First-principles data

Task: estimate the HSE06 result for Ba2YGaTe5 (Cmc21).
Answer: calculated smallest direct band-gap energy E_g,dir 1.15 eV
Experimentally, it has a band gap of 1.08 eV (powder, diffuse reflectance).